HSE06 gives VO(SeO<sub>3</sub>)·H<sub>2</sub>O in P-1, No. 2 an electronic contribution to the dielectric constant of 3.38, an index of refraction (n) of 1.84, a birefringence Δn of 0.170, a R (below E<sub>g</sub>) of 0.087 and a clamped-ion polarisability of 10.2 Å³ per formula unit.
r2SCAN predicts that RbCdIn6 in P4/mmm has a volume-normalized absorption cross section of a small nanosphere in water (400–700 nm) of 15 μm²/μm³ and a volume-normalized absorption cross section of a small nanosphere in water (700–1350 nm) of 3.4 μm²/μm³.
r2SCAN with HSE06 band edges gives an yttrium vacancy in La<sub>3</sub>YO<sub>6</sub> in R-3, No. 148 (site 3a at 0 0 0) (remark: further charges may be stable) a ZPL (e⁻ capture at q = 0) of 3.77 eV, a relaxation energy for electron capture in charge state 0 of 1.23 eV, an average vibrational quantum for electron capture by a centre of charge 0 of 78 meV, a classical energy barrier to non-radiative electron capture by the defect in charge state 0 of 1.30 eV, a luminescence band maximum for radiative capture of an electron by the defect with charge 0 of 2.54 eV and a spectral width of the emission at T = 300 K (e⁻ capture, initial q = 0) of 0.77 eV.
r2SCAN+U gives Ba<sub>3</sub>AgFe<sub>2</sub>O<sub>9</sub> in P-3m1, No. 164 a Fermi-level DOS projected onto Ag 4d orbitals (per eV per Ag atom) of 0.29, a Fermi-level DOS projected onto Ba 5d orbitals (per eV per Ba atom) of 0.005, a Fermi-level DOS projected onto Fe 3d orbitals (per eV per Fe atom) of 0.073 and a Fermi-level DOS projected onto O 2p orbitals (per eV per O atom) of 0.24.
MACE-MPA-0 (machine-learned potential) gives ScPtCuAl in F-43m, No. 216 a bulk elastic modulus of 125 GPa.
r2SCAN+rVV10 predicts that Na<sub>4</sub>Cr<sub>3</sub>UO<sub>14</sub> in P-1, No. 2 has a cell volume per atom of 13.9 Å³ per atom. Experimentally, Na4Cr3UO14 (P-1) has a volume of 14.53 Å³/atom (diffraction).
r2SCAN+U gives VP2O7 in P-1 a calculated energy band gap of 1.26 eV.
r2SCAN predicts that Ca<sub>2</sub>MgMoO<sub>6</sub> in P2<sub>1</sub>/c, No. 14 has a crystallographic density D<sub>x</sub> of 4.28 g/cc, an E<sub>hull</sub> (compound itself excluded from the hull) of 0 meV per atom and a cohesion energy of 5.75 eV per atom.
r2SCAN gives the (001) surface of V2PdPt3 in Pmm2 (ending in Pt over V) a vacuum work function of 5.11 eV.
r2SCAN gives Pd<sub>2</sub>NiSi in Cmcm, No. 63 a principal component of the electric field gradient at the palladium site of 2.44 ×10²¹ V/m², a palladium electric field gradient (EFG) asymmetry parameter of 0.10, a modulus of the palladium nuclear quadrupole coupling e²Qq/h of 39.0 MHz, a Pd NQR frequency ν<sub>NQR</sub> (highest line) of 11.7 MHz, a principal component of the electric field gradient at the nickel site of 4.19 ×10²¹ V/m² and a nickel electric field gradient (EFG) asymmetry parameter of 0.74.
r2SCAN+rVV10 gives K<sub>2</sub>S<sub>3</sub> in Cmc2<sub>1</sub>, No. 36 a bulk elastic modulus of 22 GPa.
r2SCAN predicts that Ca<sub>8</sub>GaAl<sub>2</sub> in C2/m, No. 12 (remark: metallic, and in good metals electrons carry most of the heat) has a ratio of bulk to shear moduli (K/G) of 1.42, a longitudinal sound velocity of 5.05 km/s, a shear wave velocity of 3.05 km/s, an average speed of sound of 3.37 km/s, a Debye temperature T<sub>D</sub> of 316 K and a minimum phonon thermal conductivity of 0.62 W m⁻¹ K⁻¹.
r2SCAN predicts that ErCoC in P4<sub>2</sub>/mmc, No. 131 (remark: 4f moments left out) has a logarithmic volume derivative of the magnetic moment of 1.29 and a modulus of hydrostatic compression of 140 GPa.
r2SCAN gives CoAl<sub>2</sub> in P4/mmm, No. 123 an elastic constant C<sub>11</sub> of 289 GPa, an elastic constant C<sub>12</sub> of 34.7 GPa, an elastic constant C<sub>13</sub> of 51.0 GPa, an elastic constant C<sub>33</sub> of 371 GPa, an elastic constant C<sub>44</sub> of 58.3 GPa and an elastic constant C<sub>66</sub> of 58.2 GPa.
r2SCAN predicts that NdY3S6 in P21/m has a highest polar longitudinal optical phonon frequency of 364 cm^-1.
r2SCAN+rVV10 predicts that CsRbMgHg<sub>2</sub>Te<sub>4</sub> in Ima2, No. 46 has a formation energy from the elements of -0.80 eV per atom.